Simulation summary

HSE06 gives monoclinic Ru2HgTlO8 in C2/m a magnitude of the largest Ru magnetic moment within atomic spheres of 0.55 μB and a magnitude of the largest O magnetic moment within atomic spheres of 0.21 μB.

r2SCAN predicts that the 121Sb Mössbauer spectrum of tetragonal Al4Au3Sr2Sb in P-4m2 has a Sb Mössbauer isomer shift with respect to InSb of -0.83 mm/s, a nuclear quadrupole coupling constant of antimony of 8.94 mm/s, a principal EFG component Vzz at the Sb site of -20.4 ×10²¹ V/m² and a ηQ(Sb) of 0.00.

r2SCAN+U+rVV10 gives monoclinic Fe2MgBr8 in C2/m (remark: Some of its fitted couplings may be false, so none of these values can be relied on) an average spin moment per Fe atom including induced moments of 5 μB.

r2SCAN+D3(BJ) gives a two-dimensional (2D) nanosheet of monoclinic Mo3Nb2Se10 in Cm (1L nanosheet) a formation energy per atom of -0.75 eV per atom.

r2SCAN+rVV10 with HSE06 band edges gives a vacancy on the aluminum sublattice (V_Al) in cubic ordered In0.75Al0.25Sb in P-43m (in the growth limit that most favours this defect) a formation energy at the VBM for charge state -3 of 3.44 eV.

r2SCAN0 gives chalcopyrite CdSiAs2 an average volume per atom of 23.6 Å³/atom.

r2SCAN+rVV10 predicts that monoclinic YLa2SrSe4 in P2/m has a wavelength of the reflectance dip of 450 nm and a reflectivity at the dip wavelength of 6 %.

r2SCAN predicts that hexagonal IrCoV in P63/mmc has a bulk modulus B0 of 263 GPa.

r2SCAN predicts that orthorhombic Al2Mg5Ba in Immm has an average volume per atom of 26.2 Å³/atom.

HSE06 with spin–orbit coupling gives the interface of Al0.0625Ga0.9375As0.5625P0.4375 with Ga0.75In0.25P, strained to GaAs (001) an Ec(In0.25Ga0.75P) - Ec(Al0.0625Ga0.9375As0.5625P0.4375) of -0.029 eV, an Ev(Al0.0625Ga0.9375As0.5625P0.4375) - Ev(In0.25Ga0.75P) of 0.213 eV, a calculated bandgap of Al0.0625Ga0.9375As0.5625P0.4375 of 1.735 eV and a calculated bandgap of Ga0.75In0.25P of 1.919 eV.

r2SCAN+D3(BJ)-ATM gives tetragonal KRb2TeH in P4/mmm (uniaxially strained by +3% along [100]) a frequency of the lowest Γ-point optical mode (negative values denote imaginary frequencies) of 35.78 cm^-1, a mean clamped-ion dielectric constant of 3.579 and a static refractive index n(0) averaged over directions of 1.892.

LDA gives rhombohedral Zn5HgCdS7 in R3m (remark: doubtful: it includes the strain energy of another functional's geometry) a formation energy per atom of -0.73 eV per atom.

SOGGA predicts that tetragonal Ga2CoMgSr in P4/mmm has a formation energy per atom of -0.26 eV per atom.

PBEsol+DMFT at 600 K with a fixed double counting predicts that Cr6Ni16Si7 in Fm-3m has a relative DMFT spectral weight of the magnetic ions at the poorer gap edge (taken as 0 for no gap or a gap set by a wide band) of 0.00 %.

r2SCAN+rVV10 predicts that Sr3AsN in Pnma has a modulus of rigidity (G) of 33.8 GPa, a modulus of elasticity in tension of 83.5 GPa, a Poisson coefficient of 0.24, a D_calc of 4.49 g/cm^3, a bulk modulus of elasticity of 52.4 GPa and a universal anisotropy index A^U of 0.12.

rVV10 gives trigonal ordered TiS0.5Se0.5Te in P3m1 (-3.6% (0001) biaxial strain, out-of-plane dimension fixed) a frequency of the lowest Γ-point optical mode (negative values denote imaginary frequencies) of 27.12 cm^-1.

r2SCAN gives tetragonal Cd4OF6 in P42/nmc a D_calc of 6.31 g/cm^3, a decomposition energy (negative if stable) of -4 meV/atom and an atomization energy per atom of 3.40 eV per atom.

r2SCAN predicts that orthorhombic MgSiO3 perovskite has a wavenumber ν̃ of the most intense IR line of 489 cm^-1, an intensity of the strongest infrared line of 785 km/mol, an IR intensity summed over all modes of 4608 km/mol and a wavenumber of the highest-lying longitudinal polar phonon of 945 cm^-1.

PBEsol gives K2Au2SnS4 in P-1 an average volume per atom of 26.6 Å³/atom. In the lab, it shows a volume of 26.85 Å³/atom (diffraction).

r2SCAN gives monoclinic PdSc2Ge3 in Cm a (ρλ)_max (worst transport axis) of 20.9 ×10⁻¹⁶ Ω m².

r2SCAN predicts that monoclinic ordered Zr1.5Ti1.5C2 in C2 has an average volume per atom of 13.8 Å³/atom.

r2SCAN gives rhombohedral GaIn2Zn in R3m a formation energy per atom of 0.07 eV per atom.

r2SCAN predicts that hexagonal Zn3Fe in P63/mmc has an ε′(633 nm) of 0.45 and an imaginary dielectric function ε2(633 nm) of 23.

r2SCAN predicts that CaTa4O8 in Cm has a formation energy per atom of -2.97 eV per atom.

r2SCAN gives rhombohedral ordered LiTa0.5Nb0.5O3 in R3 (for T = 600 K) a median mean free path of heat-carrying phonons of 8.5 nm, a median group velocity vg of the heat carriers of 3.3 km s⁻¹ and a median phonon lifetime (heat-carrying modes) of 2.3 ps.

r2SCAN predicts that tetragonal Gd3Si6N11 in P4bm has a ΔE_hull of 0.0 meV/atom, an atomization energy per atom of 6.15 eV per atom and a D_calc of 5.48 g/cm^3.

r2SCAN+rVV10 gives the ZrCl2(0001) (R3m)/Ge(111) (Fd-3m) interface a work of separation of 0.283 J m-2, a shortest interatomic distance across the interface of 3.67 Å and a dipole-induced potential shift at the interface of -1.09 eV.

r2SCAN gives hexagonal Ir3RuHo2(10-10) in P63/mmc a r²SCAN adsorption energy of O of -2.33 eV, a *CO adsorption energy ΔE from r2SCAN of -3.23 eV and an atomic oxygen adsorption energy minus CO adsorption energy from the r²SCAN meta-GGA of 0.895 eV.

r2SCAN with HSE06 band edges gives a zirconium-on-strontium antisite defect (Zr_Sr) in triclinic ordered SrZr0.75Ti0.25O3 in P-1 (2i site, fractional coordinates 0.5, 0.98, 0.74, growth regime where this defect forms most readily) (remark: further charges may be stable) a formation energy for EF in the middle of the band gap of -2.39 eV.

r2SCAN+rVV10 gives glassy HfO2–Sc2O3 (71 mol% HfO2, 29 mol% Sc2O3) (remark: a learned potential made the glass; this method failed its lab check; its conductivities tend to be low) an Allen–Feldman thermal conductivity κAF at T = 600 K of 1.09 W/m-K.

r2SCAN+rVV10 shifted to the HSE06 gap gives vacancy-ordered double perovskite Cs2TcCl6 in Fm-3m a direct absorption edge (α = 10 μm⁻¹) of 3.57 eV, an optical absorption coefficient for vertical transitions at a wavelength of 589 nm of 0.00 per μm and a limiting efficiency of a 0.5-micrometre-thick solar cell based on the direct absorption spectrum of 0.8 %.

r2SCAN gives Zr3GaC in Pm-3m a bulk modulus B0 of 143 GPa.